* KNi2Se2 [I4/mmm], double counting: fixed, kelvin: 600: PBEsol+DMFT at 600 K with a fixed double counting, paramagnetic paramagnet's gap by DMFT 0.0 eV, mass enhancement by DMFT 1.8, electronic heat capacity coefficient γ by DMFT, per formula unit 26.3 mJ/(mol K²), paramagnet's largest lasting local moment along one axis by DMFT 0.3 μB, largest instantaneous local moment along one axis by DMFT 1.07 μB [expt.: KNi2Se2 (I4/mmm): band gap = 0 eV (a metal, no gap), Sommerfeld coefficient = 44 mJ/(mol K²) (with a mass enhanced only at low temperatures, from 2 to 10 K, by heat capacity, on a powder)]
* ScCo2 [Fd-3m], double counting: fixed, kelvin: 600: PBEsol+DMFT at 600 K with a fixed double counting, paramagnetic paramagnet's gap by DMFT 0.0 eV, mass enhancement by DMFT 1.6, electronic heat capacity coefficient γ by DMFT, per formula unit 11.5 mJ/(mol K²), paramagnet's largest lasting local moment along one axis by DMFT 0.3 μB, largest instantaneous local moment along one axis by DMFT 1.48 μB [expt.: ScCo2 (MgCu2 type, Fd-3m): band gap = 0 eV (a metal, no gap); ScCo2 (Fd-3m): Sommerfeld coefficient = 18.39 mJ/(mol K²) (zero field, at 0 K, low-temperature heat capacity)]
* cubic cobalt diselenide [Pa-3], double counting: fixed, kelvin: 600: PBEsol+DMFT at 600 K with a fixed double counting, paramagnetic paramagnet's gap by DMFT 0.0 eV, mass enhancement by DMFT 2.5, electronic heat capacity coefficient γ by DMFT, per formula unit 17.3 mJ/(mol K²), paramagnet's largest lasting local moment along one axis by DMFT 0.7 μB, largest instantaneous local moment along one axis by DMFT 1.52 μB [expt.: CoSe2 (Pa-3): band gap = 0 eV (a metal, no gap); CoSe2 (pyrite, Pa-3): Sommerfeld coefficient = 18 mJ/(mol K²) (single crystal)]
* Ni3Ga [Pm-3m], double counting: fixed, kelvin: 600: PBEsol+DMFT at 600 K with a fixed double counting, paramagnetic paramagnet's gap by DMFT 0.0 eV, mass enhancement by DMFT 1.7, electronic heat capacity coefficient γ by DMFT, per formula unit 22.6 mJ/(mol K²), paramagnet's largest lasting local moment along one axis by DMFT 0.2 μB, largest instantaneous local moment along one axis by DMFT 1.01 μB [expt.: Ni3Ga (Cu3Au type, Pm-3m): band gap = 0 eV (a metal, no gap), Sommerfeld coefficient = 24 mJ/(mol K²)]
* FeSi-type manganese monosilicide, j: 1.0, double counting: fixed, kelvin: 600: PBEsol+DMFT at 600 K with J = 1 eV and a fixed double counting, paramagnetic paramagnet's gap by DMFT 0.0 eV, mass enhancement by DMFT 3.5, electronic heat capacity coefficient γ by DMFT, per formula unit 22.3 mJ/(mol K²), paramagnet's largest lasting local moment along one axis by DMFT 1.5 μB, largest instantaneous local moment along one axis by DMFT 2.41 μB [expt.: MnSi (B20, P213): Sommerfeld coefficient = 36.8 mJ/(mol K²) (polycrystal, magnetically ordered state, zero field, relaxation calorimetry); MnSi (P213): band gap = 0 eV (a metal, no gap)]
* LaFe2P2 [I4/mmm], double counting: fixed, kelvin: 600: PBEsol+DMFT at 600 K with a fixed double counting, paramagnetic paramagnet's gap by DMFT 0.0 eV, mass enhancement by DMFT 1.5, electronic heat capacity coefficient γ by DMFT, per formula unit 20.7 mJ/(mol K²), paramagnet's largest lasting local moment along one axis by DMFT 0.5 μB, largest instantaneous local moment along one axis by DMFT 1.85 μB [expt.: LaFe2P2 (I4/mmm): band gap = 0 eV (a metal, no gap), Sommerfeld coefficient = 19.3 mJ/(mol K²) (by heat capacity, on a polycrystal)]